[an estimate of Ce³⁺'s light (r²SCAN+U ΔSCF and a learned potential's force constants, scaled to measurement)] BaBPO5 (barium borophosphate) (space group P3221, #154): estimated energy of Ce³⁺'s 5d-4f emission = 4.03 eV
[an estimate of Ce³⁺'s light (r²SCAN+U ΔSCF and a learned potential's force constants, scaled to measurement)] Li8Ca5MgSi4N12 (space group P2/m): estimated energy of Ce³⁺'s 5d-4f emission = 1.35 eV